Simulation summary

Compound, Symmetry, System, experiment, Functional, Remark, Result
AmI6NaRb2, "R-3m, #166", -, -, r2SCAN+rVV10, -, energy above the convex hull 75 meV per atom; crystal binding energy relative to isolated atoms 2.89 eV atom⁻¹; calculated density 4.41 g/cm³; heat of formation with spin-orbit effects included -1.479 eV atom⁻¹
LaSi2 deposited on SiGe(110), -, -, -, r2SCAN with HSE06 band edges, -, n-type barrier height 0.898 eV; p-type barrier height 0.136 eV
Mo2NaO13P3, "P2_1/c, #14", -, -, HSE06, -, computed energy gap 2.90 eV
AlCuNiTa, "F-43m, #216", -, -, r²SCAN, -, distance between the nearest nickel and aluminum atoms 2.59 angstrom; distance between the nearest tantalum and copper atoms 2.59 angstrom
Ca2Ru2O7, Ima2, -, -, r²SCAN, -, total magnetic moment per atom 0.00 μ_B/atom
CsSn, "P-43n, #218", at 300 K, -, r²SCAN, -, κ_lat 0.25 W/m-K; phonon thermal conductivity of the isotopically pure crystal 0.25 W/m-K; κ_lat (grain size 100 nm) 0.22 W/m-K; lattice thermal diffusivity 0.30 mm²/s; isochoric volumetric heat capacity 0.83 MJ/(m³ K); heat-capacity-weighted phonon–phonon linewidth in per cent of frequency 5.2
MgZnS2, I-42d, at 600 K, -, r²SCAN, -, κ_lat 6.6 W/m-K; phonon thermal conductivity of the isotopically pure crystal 6.7 W/m-K; κ_lat (grain size 100 nm) 3.6 W/m-K; lattice thermal diffusivity 3.5 mm²/s; isochoric volumetric heat capacity 1.90 MJ/(m³ K); heat-capacity-weighted phonon–phonon linewidth in per cent of frequency 2.5
BiHo2Na3O6, "C2/m, #12", -, -, r²SCAN, -, m_h* (6° from a*) 2.5 m₀; hole effective mass along the b axis 3.0 m₀; hole effective mass at 6° from the c axis 8.9 m₀
Ca5Cu4S7, "P-3m1, #164", -, -, r²SCAN, -, ΔE_f -1.61 eV atom⁻¹
SrCu4As2, R-3m, -, -, r²SCAN, -, density of states at the Fermi level 0.21 per eV per atom
Y2Te3 (yttrium(III) telluride), "Fddd, #70", -, -, r2SCAN+rVV10, -, atomic volume 34.6 A^3/atom
Rh6ZnZr5, "Immm, #71", -, -, r²SCAN, -, zirconium 4d density of states at the Fermi energy per eV per zirconium atom 0.73; rhodium 4d density of states at the Fermi energy per eV per rhodium atom 0.57; zinc 3d density of states at the Fermi energy per eV per zinc atom 0.007
C14H32B2MnO18, "P-1, #2", -, -, r2SCAN+rVV10, -, Mn magnetic moment 4.23 Bohr magnetons
AlIn3P2Sb2, Cm, -, -, r2SCAN+SOC, -, effective mass of electrons 0.06 m₀
As2O6Pb, "P-31m, #162", -, -, "r2SCAN+rVV10, averaged at 300 K", -, direction-averaged hole mass 0.64 m₀
Hf2PdRu, "P4/mmm, #123", -, -, r²SCAN, -, ab-plane ρ × λ 11.19 10⁻¹⁶ Ω m²; (ρλ)_c 6.977 10⁻¹⁶ Ω m²
Co2Fe3Y, "P6/mmm, #191", -, -, r²SCAN, -, unsigned quadrupole coupling constant (QCC) of Co 94.1 MHz; max. NQR freq. (Co) 20.2 MHz
CdKSe3Y, "Cmcm, #63", -, -, r2SCAN+rVV10 shifted to the HSE06 gap, -, refractive index along the a axis at 589 nm 2.53; refractive index n along [010] at λ = 589 nm 2.41; refractive index at 589 nm for light polarized along c 2.55
Ca2O4Ti, "Pnma, #62", H interstitial defect, -, HSE06, -, transition level ε(1+/1-) measured from the VBM 4.00 eV; transition level ε(1+/1-) measured down from the CBM 1.83 eV
Sb3Te2, "R-3m, #166", -, -, PET-OMAD-S (machine-learned potential), doubtful: it relaxed to a cell whose proportions differ from the given one's by over 8%, atomic volume 30.3 A^3/atom
P-3m1 CaCd2As2(0001)/R-3m TlErS2(0001), -, -, -, r2SCAN+rVV10, -, work of separation per unit area 0.29 J m⁻²; shortest interatomic distance across the interface 2.95 angstrom; interfacial dipole shift 0.33 eV
Ge3Pd5Pt, "Amm2, #38", -, -, r2SCAN+rVV10, doubtful: it includes the strain energy of another functional's geometry, ΔE_f -0.53 eV atom⁻¹
Ca3S2Se, "Immm, #71", -, -, r²SCAN, -, effective mass of electrons 0.42 m₀
P2Se5 (phosphorus pentaselenide), "P2_1/c, #14", -, "volume = 26.97 Å³/atom (295 K, diffraction)", LAK, -, atomic volume 30.1 A^3/atom